Within DFT-LDA, a silver atom occupying a magnesium lattice site in Mg2Al3B10 (space group P6/mmm, no. 191) (dopant: Ag, 25%) is found to have a density of states N(E) averaged over approximately EF ± 0.4 eV of 0.118 states/eV per atom.
Within RPA+ on r2SCAN's orbitals, Fe migration by the interstitial mechanism in WS2 (bulk 2H, charge +1, unpaired electrons: 3) (remark: this method missed its lab check) is found to have a ΔEm for migration in the (0 0 1) plane of 0.41 eV.
Within HISS, a neutral tantalum-site vacancy in Ta2PdC (space group R-3m, no. 166) (28-site supercell) is found to have a density of states N(E) averaged over approximately EF ± 0.4 eV of 0.367 states/eV per atom.
Ta2CrB2 (space group P4/mbm) was studied in r2SCAN + SOC (remark: The undoped crystal's own electrons and holes change the coefficient by 10 μV/K or more up to 10²¹ per cm³ at 300 K, up to 10²¹ at 600 K and up to 10²¹ at 900 K, and the second set's often at heavier doping and lower temperature too. Those values hang on the overlap, and on giving electrons and holes the same relaxation time. r2SCAN can close a real gap), where its undoped electrical conductivity over relaxation time along the a axis at 300 K equals 94 ×10¹⁸ per Ω m s, its undoped electrical conductivity over relaxation time along the a axis at 600 K equals 110 ×10¹⁸ per Ω m s, its undoped electrical conductivity over relaxation time along the a axis at 900 K equals 120 ×10¹⁸ per Ω m s, its intrinsic σ/τ along c at 300 K equals 140 ×10¹⁸ per Ω m s, its intrinsic σ/τ along c at 600 K equals 140 ×10¹⁸ per Ω m s and its intrinsic σ/τ along c at 900 K equals 160 ×10¹⁸ per Ω m s.
LiYbW2O8 (space group P2/c, no. 13) was studied in B3LYP, where its average volume per atom equals 12 Å³ per atom. In experiments on it, the volume is 11.82 Å³/atom (diffraction).
Within r2SCAN+U, CaMn(CO3)2 (space group R-3, no. 148) is found to have a maximum integrated spin magnetization within an atomic sphere of 4.30 μ_B.
Within r2SCAN meta-GGA, Y2UO6 (space group Immm, no. 71) is found to have a density of states effective mass for electrons of 10 m₀, an effective density of states at the conduction band edge at 300 K of 8.1e+20 cm^-3, an energy separation between the two lowest conduction bands of 0.39 eV, an effective hole mass of 1.5 m₀, a density of states effective mass of holes of 2.5 m₀ and a 300 K effective density of valence-band states NV of 9.8e+19 cm^-3.
Electrons as charge carriers in GeSiO4 (space group P3121, no. 152) was studied in HSE06 + SOC, where its largest ratio of power factor to scattering time at 300 K equals 2.9 ×10¹⁰ W/(m K² s), its largest ratio of power factor to scattering time at 600 K equals 8.1 ×10¹⁰ W/(m K² s) and its largest ratio of power factor to scattering time at 900 K equals 14 ×10¹⁰ W/(m K² s).
Within r2SCAN meta-GGA, YbCr4Al8 (space group I4/mmm, no. 139) (remark: metallic, and in good metals electrons carry most of the heat) is found to have a bulk-to-shear modulus ratio of 1.11, a longitudinal wave velocity of 6.50 km/s, a speed of sound (transverse waves) of 4.15 km/s, a Debye-averaged speed of sound of 4.56 km/s, a Debye characteristic temperature of 536 K and a κph,min of 1.3 W/mK.
Within r2SCAN with HSE06 band edges, an aluminum atom occupying a zinc lattice site in SrZnSn(PO4)2 (space group P-1, no. 2) is found to have a zero-phonon line for hole capture in charge state 0 of 2.95 eV, an E_rel (h⁺ capture at q = 0) of 1.52 eV, a mean phonon energy Eph for capture of a hole by the 0 charge state of 44 meV, a HR factor S, lower limit (h⁺ capture, charge state 0) of 35.0, a classical energy barrier for hole capture by multiphonon emission at charge 0 of 0.34 eV and an emission peak energy for radiative hole capture in charge state 0 of 1.43 eV.
A selenium self-interstitial in CdZn3Se4 (space group P-43m, no. 215) was studied in r2SCAN with HSE06 band edges, where its ZPL (e⁻ capture at q = +1) equals 1.64 eV, its relaxation energy E_rel (electron capture, initial charge +1) equals 0.26 eV, its PL band maximum ħω_max for radiative capture of a CBM electron in charge state +1 equals 1.38 eV and its full width at half maximum of the emission band at 300 K for electron capture at charge +1 equals 0.28 eV.
Within r2SCAN+rVV10, CuInF6 (space group C2/m, no. 12) is found to have a maximum integrated spin magnetization within an atomic sphere of 1.22 μ_B.
NaIn2AlF6 (space group Fm-3m, no. 225) was studied in r2SCAN meta-GGA, where its distance to the convex hull equals 49 meV per atom, its cohesive energy equals 4.34 eV/atom and its calculated density equals 4.57 g/cc.
Within HSE06 + SOC, SrSnS3 (space group Pnma) is found to have a ni(900 K) of 1e+16 cm^-3.
Within HISS, the (10-10) surface of Zr2Ni4ZnAl (space group P-3m1) (3.5 Å film) is found to have an electron work function of 3.5 eV.
Within r2SCAN+U, Ce3HfO7 (space group Cmcm) is found to have a ΔHf of -3.9 eV/atom.
Within PBEsol+DMFT, MnIrCoAl (space group P4/nmm) (+2.4% uniaxial strain along [001], other dimensions held) is found to have a largest long-lived d-shell local moment in the paramagnetic state of 3.528 μ_B and a maximum equal-time d-shell moment of 3.701 μ_B.
ZrP2O6F2 (space group P-3m1) (+2% biaxial strain in the (0001) plane) was studied in r2SCAN+D3(BJ), where its lowest optical-branch frequency at the BZ center (negative for an imaginary mode) equals 55.24 cm^-1.
Within PBEsol+D3(BJ), Al5As4Sb (space group Imm2, no. 44) is found to have an electron effective mass m* of 0.32 m₀.
Within HISS, UNi5Al2 (space group I4/mmm, no. 139) is found to have a calculated band gap Eg of 0.0 eV.
Sr3Ir(CN)3 (space group P63/m, no. 176) was studied in AMSET without the carriers' screening of phonons (r2SCAN's bands fitted to HSE06's, with spin-orbit coupling), where its hole mobility at 600 K (AMSET) equals 0.0 cm²/(V s), its (S²σ)_max for hole doping (AMSET, T = 600 K) equals 1.9 μW/(cm K²), its Seebeck coefficient calculated with AMSET at 600 K and a hole concentration of 10¹⁹ cm⁻³ equals 606 μV K⁻¹, its figure of merit zT at 600 K and optimal hole doping, using an assumed value of κl equals 0.11, its μh (AMSET, 600 K, second-best axis) equals 0.0 cm²/(V s) and its inverse hole lifetime due to polar phonons in the impurity-free crystal at 600 K equals 999.7 per ps.
MnAlCrO4 (space group Imma, no. 74) was studied in r2SCAN+U, where its mean on-site force constant Φii of Mn equals 188 N/m, its mean on-site force constant Φii of Al equals 297 N/m, its mean on-site force constant Φii of Cr equals 388 N/m and its mean on-site force constant Φii of O equals 249 N/m.
MnB (space group Cmcm) was studied in r2SCAN meta-GGA, where its average volume per atom equals 8 Å³ per atom. Experiment gives MnB (Pnma) a volume of 8.59 Å³/atom (300 K, diffraction).
LaPuCl6 (space group P-6, no. 174) was studied in r2SCAN+rVV10, where its 300 K effective density of valence-band states NV equals 1.3e+21 cm^-3, its separation of the two highest valence bands in the VBM spin channel equals 0.11 eV and its depth of the opposite-spin valence-band top below the VBM equals 1.82 eV.
MAX-phase Ti2GaN was studied in r2SCAN meta-GGA, where its ΔHf equals -1.3 eV/atom.
Pb3O(OH)2I2 (space group C2/m, no. 12) was studied in r2SCAN meta-GGA, where its elastic shear modulus equals 7.4 GPa, its modulus of elasticity equals 19.2 GPa, its Poisson ratio (ν) equals 0.30, its calculated density equals 6.32 g/cc, its hydrostatic bulk modulus equals 13.5 GPa and its universal anisotropy index A^U equals 2.3.
BaCaBiSbO6 (space group P222, no. 16) was studied in r2SCAN meta-GGA, where its distance to the convex hull equals 66 meV per atom, its cohesive energy equals 4.80 eV/atom, its calculated density equals 6.75 g/cc and its SOC-corrected formation energy equals -2.150 eV/atom.
Sr4OBr6 (space group P63mc, no. 186) was studied in r2SCAN+rVV10, where its u_rms,∥c(Sr, 298 K) equals 0.119 Å, its rms thermal displacement of Sr atoms normal to the c axis at 298 K equals 0.120 Å, its u_rms,∥c(O, 298 K) equals 0.109 Å, its rms thermal displacement of O atoms normal to the c axis at 298 K equals 0.103 Å, its u_rms,∥c(Br, 298 K) equals 0.134 Å and its rms thermal displacement of Br atoms normal to the c axis at 298 K equals 0.129 Å.
Within DFT (PBEsol), KNa5H4F2 (space group Cmmm, no. 65) is found to have an average volume per atom of 15 Å³ per atom.
A neutral tungsten-site vacancy in WMoSe4 (space group P-6m2, no. 187) (in the tungsten-rich limit) was studied in r2SCAN+rVV10, where its E_f equals 5.4 eV.
CaIn2GeO6 (space group R-3, no. 148) (20% unlike-species pairs, R-3 ordering) was studied in r2SCAN-L (remark: doubtful: it includes the strain energy of another functional's geometry), where its ΔHf equals -2.0 eV/atom.
Co2RhS4 (space group Imma, no. 74) was studied in r2SCAN meta-GGA, where its mh* along a equals 0.83 m₀, its b-axis hole mass mh,b equals 1.1 m₀ and its hole eff. mass (c direction) equals 1.8 m₀.